Calculated properties

[HSE12] BC7K8 (C222), two dopants in close proximity: calculated widest gap near the Fermi level = 1.821 eV, calculated gap between filled and empty levels = 1.821 eV, net spin moment of the cell = 2 μB, largest spin moment on one atom = 0.294 μB
[HSEsol] 3R β-CCuNS, W_Cu, sublattice concentration 1/8 (remark: doubtful): calculated widest gap near the Fermi level = 0.819 eV [measured: undoped CCuNS (beta, hexagonal (rhombohedral), R3m): band gap = 3.6 eV (powder, UV-visible absorption)]